AlB2-type ScB2 [P6/mmm]; PBE; atomic volume: 10 A^3/atom [lab value: volume = 10.08 Å³/atom (diffraction)]
SiCH2Cl2 [Cc]; r2SCAN+rVV10; atomic volume: 16 A^3/atom
rhombohedral Li5Cd2 [No. 166]; LDA; atomic volume: 17 A^3/atom
VNb2C [P63/mmc]; PET-OMat-S (machine-learned potential) (remark: not the ground state); atomic volume: 15 A^3/atom
orthorhombic W2MoO9 [No. 65]; PBE; atomic volume: 15 A^3/atom
tetragonal Th3GeO8 [No. 121]; r2SCAN; atomic volume: 14 A^3/atom
orthorhombic YIrGa [No. 62]; r2SCAN; atomic volume: 19 A^3/atom
orthorhombic ThGe3 [No. 63]; r2SCAN+rVV10; atomic volume: 22 A^3/atom
monoclinic Li4Re4O7SF16 [No. 6]; r2SCAN+rVV10; atomic volume: 12 A^3/atom
NHF6 [P3m1]; r2SCAN+rVV10; atomic volume: 12 A^3/atom
wurtzite aluminum phosphide [No. 186]; PBEsol; atomic volume: 20 A^3/atom
tetragonal CaMn4Al8 [No. 139]; r2SCAN; atomic volume: 16 A^3/atom
colquiriite-type LiCaGaF6; r2SCAN; atomic volume: 12 A^3/atom
rhombohedral RbNbCl6 [No. 148]; r2SCAN+rVV10; atomic volume: 27 A^3/atom
tetragonal cesium superoxide; r2SCAN; atomic volume: 23 A^3/atom [lab value: volume = 24.55 Å³/atom (diffraction)]
LiOCN [R3m]; HSE06; atomic volume: 11 A^3/atom
cubic sodium hexafluorophosphate [No. 225]; r2SCAN (remark: doubtful); atomic volume: 14 A^3/atom [lab value: volume = 13.79 Å³/atom (diffraction)]
monoclinic ErCCl [No. 12]; r2SCAN+rVV10; atomic volume: 19 A^3/atom
cesium silver indium chloride double perovskite [No. 225]; PBEsol; atomic volume: 28 A^3/atom [lab value: volume = 28.68 Å³/atom (213 K, diffraction)]
trigonal LaAuSiH [No. 156]; PBEsol; atomic volume: 17 A^3/atom
monoclinic Cu2ZnGeO4 [No. 7]; HSE06+D3; atomic volume: 12 A^3/atom
B2 cobalt aluminide, ε_[110] = +1.5%, uniaxial; EAM (force field); atomic volume: 11 A^3/atom
ThCr2Si2-type BaPd2As2; r2SCAN+rVV10; atomic volume: 21 A^3/atom
hexagonal Ti2AlB2 [No. 187]; r2SCAN; atomic volume: 12 A^3/atom